Simulation summary

At the r²SCAN+rVV10 level, silicon boron oxide glass (B/(Si+B) = 0.13) (remark: a learned potential made the glass; the cells have voids) shows a longitudinal elastic wave speed of 5.69 km s⁻¹ and a transverse sound speed c$_T$ of 3.41 km s⁻¹.

At the LAK level, hcp Ru in P63/mmc shows a sound velocity, longitudinal of 6.70 km s⁻¹, a S-wave velocity V$_S$ of 3.91 km s⁻¹ and a θ$_D$ of 535 K. Experimentally, it has a longitudinal speed of sound of 6.75 km/s (single crystal), a transverse speed of sound of 3740 m/s (hcp) and a Debye temperature of 580 K (A3).

At the PBEsol level, Ba$_2$BiFeS$_5$ in Pnma shows a sound velocity, longitudinal of 3.43 km s⁻¹, a S-wave velocity V$_S$ of 1.95 km s⁻¹ and a θ$_D$ of 216 K.

At the OFR2 level, PbF$_2$ (lead fluoride) in Fm$\bar{3}$m shows a sound velocity, longitudinal of 3.71 km s⁻¹, a S-wave velocity V$_S$ of 1.71 km s⁻¹ and a θ$_D$ of 223 K. Experiment gives PbF2 (Fm-3m) a longitudinal speed of sound of 3.431 km/s (fluorite, 300 K, Hill average of single-crystal elastic constants, ultrasonic pulse), a transverse speed of sound of 1.7 km/s (fluorite, 298 K, Hill average of single-crystal elastic constants, resonance) and a Debye temperature of 219 K (cubic).

At the rVV10 level, alpha-chromium shows a sound velocity, longitudinal of 7.27 km s⁻¹, a S-wave velocity V$_S$ of 4.21 km s⁻¹ and a θ$_D$ of 606 K. In the lab, it shows a longitudinal speed of sound of 6850 m/s, or 6.85 km/s (A2 (bcc), 323 K), a transverse speed of sound of 3.992 km/s (298 K, quasi-isotropic) and a Debye temperature of 610 K.

At the revPBE+D3 level, FeGa$_3$ (iron trigallide) in P4$_2$/mnm shows a sound velocity, longitudinal of 5.49 km s⁻¹, a S-wave velocity V$_S$ of 3.23 km s⁻¹ and a θ$_D$ of 426 K. Measurements on it find a Debye temperature of 382 K (single crystal, calorimetric, T^3 term of heat capacity below 3 K).

According to r²SCAN+rVV10, amorphous B44Si39Ge17 oxide (remark: a learned potential made the glass; the cells have voids) has a longitudinal elastic wave speed of 4.34 km s⁻¹ and a transverse sound speed c$_T$ of 2.63 km s⁻¹.

According to PBE+D3, V$_2$CAs in P6$_3$/mmc has a sound velocity, longitudinal of 7.59 km s⁻¹, a S-wave velocity V$_S$ of 4.36 km s⁻¹ and a θ$_D$ of 633 K. As measured, V2CAs (P63/mmc) has a Debye temperature of 444 K (211 MAX phase, calorimetric).